| crystal | symmetry | system | experiment | method | remark | result |
|---|---|---|---|---|---|---|
| bcc Ba | - | pressure: 1.5 GPa | Ba (Im-3m) at ambient pressure: linear thermal expansion coefficient = 20.6 10⁻⁶/K (298 K, CRC Handbook value), Grüneisen parameter = 0.9 (298 K, approximate), heat capacity = 28.1 J/(mol K) (298.15 K, evaluated compilation), standard entropy = 63 J/(mol K) (298 K) | PBEsol | - | directionally averaged linear coefficient of thermal expansion (CTE) at 300 K 8.296 10⁻⁶/K; Grüneisen γ(300 K) 0.385; constant-pressure heat capacity at 300 K 25.71 J/(mol K); entropy S at T = 298.15 K 60.68 J/(mol K) |
| Sn$_{3}$Li | F$\bar{4}$3m, no. 216 | element: Li | - | PBEsol, harmonic | - | top-to-bottom frequency ratio of the lowest-lying gap in the PBEsol phonon spectrum (1 when there is no gap) 1.11; PBEsol zero-point energy 26.3 meV per atom; vibrational entropy at 298 K (PBEsol) 163.2 J/(mol K); PBEsol lithium phonon band center 252 cm-1; PBEsol average force constant of lithium 30 N/m; one-dimensional root mean square displacement of lithium atoms at 0 K (PBEsol) 0.1062 angstrom |
| Cu3ScSe3 | R-3 | - | - | a learned potential, harmonic, at constant volume, on a structure that the potential relaxed and DFT didn't | - | MLIP harmonic C$_{V}$(298 K) 166.6 J/(mol K) |
| rock-salt LaP | Fm$\bar{3}$m, no. 225 | - | heat capacity = 44.36 J/(mol K) (single crystal, 300 K, relaxation calorimetry) | LDA | - | directionally averaged linear coefficient of thermal expansion (CTE) at 300 K 8.402 10⁻⁶/K; Grüneisen γ(300 K) 1.383; constant-pressure heat capacity at 300 K 47.66 J/(mol K); entropy S at T = 298.15 K 66.28 J/(mol K) |
| ordered Zn$_{0.75}$Cd$_{0.25}$Se | Cm, no. 8 | - | - | PBEsol | - | directionally averaged linear coefficient of thermal expansion (CTE) at 300 K 5.881 10⁻⁶/K; Grüneisen γ(300 K) 0.645; constant-pressure heat capacity at 300 K 47.72 J/(mol K); entropy S at T = 298.15 K 76.80 J/(mol K) |
| ZrN | P4/nmm, no. 129 | - | ZrN (Fm-3m): heat capacity = 40.4 J/(mol K) (298 K) | PBEsol, harmonic, at constant volume | - | constant-volume heat capacity at 298 K (PBEsol, harmonic approximation) 41.4 J/(mol K) |
| diamond-cubic Ge | - | pressure: 3 GPa | Ge (Fd-3m) at ambient pressure: linear thermal expansion coefficient = 6.1 10⁻⁶/K (273 to 373 K), heat capacity = 23.4 J/(mol K) (293 K, listed as c_v); Ge (diamond cubic, Fd-3m) at ambient pressure: standard entropy = 7.432 cal/(mol K) (298.15 K); Ge (diamond, Fd-3m) at ambient pressure: Grüneisen parameter = 0.77 | PBEsol | - | directionally averaged linear coefficient of thermal expansion (CTE) at 300 K 4.555 10⁻⁶/K; Grüneisen γ(300 K) 0.641; constant-pressure heat capacity at 300 K 23.02 J/(mol K); entropy S at T = 298.15 K 31.74 J/(mol K) |
| NaKB$_{2}$O$_{4}$ | R3, no. 146 | element: Na | - | a learned potential, harmonic, on a structure that the potential relaxed and DFT didn't | - | MLIP ratio of the top to the bottom of the first phonon gap (1 if gapless) 1.37; E$_{ZP}$ (ML potential) 97.1 meV per atom; S$_{vib}$ (298 K, MLIP) 154.4 J/(mol K); sodium phonon band centre from a machine-learned interatomic potential 154 cm-1; 1D u$_{rms}$ (Na, 298 K, ML potential) 0.157 angstrom |
| Co$_{5}$WP$_{3}$ | Amm2, no. 38 | - | - | a learned potential, harmonic, on a structure that the potential relaxed and DFT didn't | - | MLIP ratio of the top to the bottom of the first phonon gap (1 if gapless) 1.07; E$_{ZP}$ (ML potential) 45.7 meV per atom; S$_{vib}$ (298 K, MLIP) 229.5 J/(mol K) |
| InAl3As4 | R3m | - | - | PET-OMAD-S (machine-learned potential) | - | lowest zone-center optical phonon frequency (negative if imaginary) 39.71 cm-1; directionally averaged linear coefficient of thermal expansion (CTE) at 300 K 4.453 10⁻⁶/K; Grüneisen γ(300 K) 0.544; constant-pressure heat capacity at 300 K 181.60 J/(mol K); entropy S at T = 298.15 K 247.28 J/(mol K) |
| HgZnTe2 | P-4m2 | element: Te | - | PBEsol, harmonic | - | top-to-bottom frequency ratio of the lowest-lying gap in the PBEsol phonon spectrum (1 when there is no gap) 1; PBEsol zero-point energy 19.4 meV per atom; vibrational entropy at 298 K (PBEsol) 188.4 J/(mol K); constant-volume heat capacity at 298 K (PBEsol, harmonic approximation) 97.2 J/(mol K); PBEsol tellurium phonon band center 111 cm-1; one-dimensional root mean square displacement of tellurium atoms at 298 K (PBEsol) 0.123 angstrom |
| ReW$_{4}$P$_{4}$ | I4/m, no. 87 | - | - | PET-OMAD, quasi-harmonic to first order, at constant pressure (on a structure that the potential relaxed and DFT didn't) | - | constant-pressure heat capacity at 300 K from a machine-learning potential 202.5 J/(mol K) |
| Al$_{2}$CuCo | Fm$\bar{3}$m, no. 225 | - | - | PET-OMAD-S (machine-learned potential) | - | lowest zone-center optical phonon frequency (negative if imaginary) 147.0 cm-1; directionally averaged linear coefficient of thermal expansion (CTE) at 300 K 14.28 10⁻⁶/K; Grüneisen γ(300 K) 2.118; constant-pressure heat capacity at 300 K 92.08 J/(mol K); entropy S at T = 298.15 K 108.76 J/(mol K) |
| zinc-blende InP | - | pressure: 6 GPa | InP (F-43m) at ambient pressure: linear thermal expansion coefficient = 4.6 10⁻⁶/K (300 K), Grüneisen parameter = 0.6 (high-temperature value, thermal expansion), standard entropy = 59.8 J/(mol K) (298 K); InP (cubic, F-43m) at ambient pressure: heat capacity = 44.6 J/(mol K) (273 K) | PET-OMAD-S (machine-learned potential) | - | directionally averaged linear coefficient of thermal expansion (CTE) at 300 K 0.424 10⁻⁶/K; Grüneisen γ(300 K) 0.075; constant-pressure heat capacity at 300 K 44.28 J/(mol K); entropy S at T = 298.15 K 63.26 J/(mol K) |
| rock-salt LiH | - | - | linear thermal expansion coefficient = 35.2 10⁻⁶/K (NaCl type, 293 K, true coefficient, dilatometry), heat capacity = 27.96 J/(mol K) (298 K), standard entropy = 20 J/(mol K) (298.15 K, evaluated compilation) | PBEsol | doubtful | directionally averaged linear coefficient of thermal expansion (CTE) at 300 K 27.61 10⁻⁶/K; Grüneisen γ(300 K) 1.096; constant-pressure heat capacity at 300 K 27.40 J/(mol K); entropy S at T = 298.15 K 17.974 J/(mol K) |
| SrAl2Si2 | P-3m1 | - | - | PET-OMAD-S (machine-learned potential) | - | lowest zone-center optical phonon frequency (negative if imaginary) 115.6 cm-1; directionally averaged linear coefficient of thermal expansion (CTE) at 300 K 10.86 10⁻⁶/K; linear thermal expansivity normal to the c-axis at 300 K 9.057 10⁻⁶/K; linear expansion coefficient α$_{∥c}$ at 300 K 14.46 10⁻⁶/K; Grüneisen γ(300 K) 1.109; constant-pressure heat capacity at 300 K 112.80 J/(mol K) |
| CsPH$_{2}$ | P2$_{1}$/m, no. 11 | - | - | a learned potential, harmonic, at constant volume, on a structure that the potential relaxed and DFT didn't | - | MLIP harmonic C$_{V}$(298 K) 72.0 J/(mol K) |
| SnSrNa$_{2}$S$_{4}$ | Fmm2, no. 42 | - | - | a learned potential, harmonic, on a structure that the potential relaxed and DFT didn't | - | MLIP ratio of the top to the bottom of the first phonon gap (1 if gapless) 1.13; E$_{ZP}$ (ML potential) 33.4 meV per atom; S$_{vib}$ (298 K, MLIP) 271.2 J/(mol K) |
| chalcopyrite CdSiAs$_{2}$ | I$\bar{4}$2d, no. 122 | - | standard entropy = 150.8 J/(mol K) | PET-OMAD-S (machine-learned potential) | - | lowest zone-center optical phonon frequency (negative if imaginary) 43.84 cm-1; directionally averaged linear coefficient of thermal expansion (CTE) at 300 K 6.533 10⁻⁶/K; Grüneisen γ(300 K) 0.799; constant-pressure heat capacity at 300 K 91.56 J/(mol K); entropy S at T = 298.15 K 135.76 J/(mol K) |
| LaN | Fm$\bar{3}$m, no. 225 | - | LaN (cubic, Fm-3m): standard entropy = 60.5 J/(mol K) (298 K) | PET-MAD, harmonic (on a structure that the potential relaxed and DFT didn't) | - | MLIP ratio of the top to the bottom of the first phonon gap (1 if gapless) 1; E$_{ZP}$ (ML potential) 38.1 meV per atom; S$_{vib}$ (298 K, MLIP) 60.0 J/(mol K); MLIP harmonic C$_{V}$(298 K) 45.2 J/(mol K) |
| AlB2-type VB$_{2}$ | - | - | linear thermal expansion coefficient = 7.6 10⁻⁶/K, linear thermal expansion coefficient = 4.7 10⁻⁶/K (in the basal plane, 300 K, high-temperature X-ray powder diffraction), linear thermal expansion coefficient = 7.6 10⁻⁶/K (300 to 1300 K), heat capacity = 47 J/(mol K) (298.15 K) | PET-OMAD-S (machine-learned potential) | - | lowest zone-center optical phonon frequency (negative if imaginary) 459.6 cm-1; directionally averaged linear coefficient of thermal expansion (CTE) at 300 K 5.216 10⁻⁶/K; linear thermal expansivity normal to the c-axis at 300 K 3.845 10⁻⁶/K; linear expansion coefficient α$_{∥c}$ at 300 K 7.957 10⁻⁶/K; Grüneisen γ(300 K) 1.342; constant-pressure heat capacity at 300 K 45.42 J/(mol K) |
| SnIrHf | F$\bar{4}$3m, no. 216 | - | - | PBEsol, harmonic | - | top-to-bottom frequency ratio of the lowest-lying gap in the PBEsol phonon spectrum (1 when there is no gap) 1; PBEsol zero-point energy 22.9 meV per atom; vibrational entropy at 298 K (PBEsol) 119.1 J/(mol K) |
| PtCaN | P4$_{2}$/mmc, no. 131 | - | - | PBEsol, harmonic, at constant volume | - | constant-volume heat capacity at 298 K (PBEsol, harmonic approximation) 62.7 J/(mol K) |
| Tl3TaSe4 | I-43m | element: Tl | - | a learned potential, harmonic, on a structure that the potential relaxed and DFT didn't | - | MLIP ratio of the top to the bottom of the first phonon gap (1 if gapless) 2.28; E$_{ZP}$ (ML potential) 17.8 meV per atom; S$_{vib}$ (298 K, MLIP) 428.0 J/(mol K); thallium phonon band centre from a machine-learned interatomic potential 37 cm-1; 1D u$_{rms}$ (Tl, 298 K, ML potential) 0.248 angstrom |
| Zr3Nb2Sn3B | P63/mcm | - | - | PBEsol, quasi-harmonic to first order, at constant pressure, with the electrons' part, if any | - | heat capacity at constant pressure at 300 K by PBEsol 208.8 J/(mol K) |
| SnIr2Se2S | Pm | element: Sn | - | a learned potential, harmonic, on a structure that the potential relaxed and DFT didn't | - | E$_{ZP}$ (ML potential) 36.5 meV per atom; S$_{vib}$ (298 K, MLIP) 179.4 J/(mol K); tin phonon band centre from a machine-learned interatomic potential 163 cm-1; 1D u$_{rms}$ (Sn, 298 K, ML potential) 0.066 angstrom |
| L12 Pt$_{3}$Pd | - | - | - | PBEsol | - | directionally averaged linear coefficient of thermal expansion (CTE) at 300 K 8.596 10⁻⁶/K; Grüneisen γ(300 K) 2.471; constant-pressure heat capacity at 300 K 102.60 J/(mol K); entropy S at T = 298.15 K 156.48 J/(mol K) |
| Fe$_{2}$Mn$_{4}$ZnO$_{7}$ | C2/m, no. 12 | element: Fe | - | PET-OMat, harmonic, at constant volume, on a structure that the potential relaxed and DFT didn't | - | MLIP harmonic C$_{V}$(298 K) 302 J/(mol K) |
| bcc W | - | - | linear thermal expansion coefficient = 4.5 10⁻⁶/K (bcc, wire), Grüneisen parameter = 1.7 (298 K, thermal expansion), heat capacity = 24.8 J/(mol K) (bcc), standard entropy = 32.64 J/(mol K) (bcc, 298.15 K) | PET-OMAD-S (machine-learned potential) | - | directionally averaged linear coefficient of thermal expansion (CTE) at 300 K 5.202 10⁻⁶/K; Grüneisen γ(300 K) 1.828; constant-pressure heat capacity at 300 K 24.00 J/(mol K); entropy S at T = 298.15 K 33.85 J/(mol K) |
| SrCdSbH | P-3m1 | element: Sr | - | PET-OMAD, harmonic, on a structure that the potential relaxed and DFT didn't | - | MLIP ratio of the top to the bottom of the first phonon gap (1 if gapless) 1.07; E$_{ZP}$ (ML potential) 50.4 meV per atom; S$_{vib}$ (298 K, MLIP) 147.2 J/(mol K); strontium phonon band centre from a machine-learned interatomic potential 88 cm-1; mean force constant of Sr from a machine-learned potential 46 N/m; 1D u$_{rms}$ (Sr, 0 K, ML potential) 0.0529 angstrom |
| AgBaTeF | P4/nmm, no. 129 | - | - | PET-OMAD-S (machine-learned potential) | - | lowest zone-center optical phonon frequency (negative if imaginary) 33.96 cm-1; directionally averaged linear coefficient of thermal expansion (CTE) at 300 K 25.34 10⁻⁶/K; Grüneisen γ(300 K) 1.946; constant-pressure heat capacity at 300 K 100.96 J/(mol K); entropy S at T = 298.15 K 177.52 J/(mol K) |
| B2 AlIr | Pm$\bar{3}$m, no. 221 | - | - | PBEsol | - | directionally averaged linear coefficient of thermal expansion (CTE) at 300 K 7.687 10⁻⁶/K; Grüneisen γ(300 K) 2.070; constant-pressure heat capacity at 300 K 45.42 J/(mol K); entropy S at T = 298.15 K 54.46 J/(mol K) |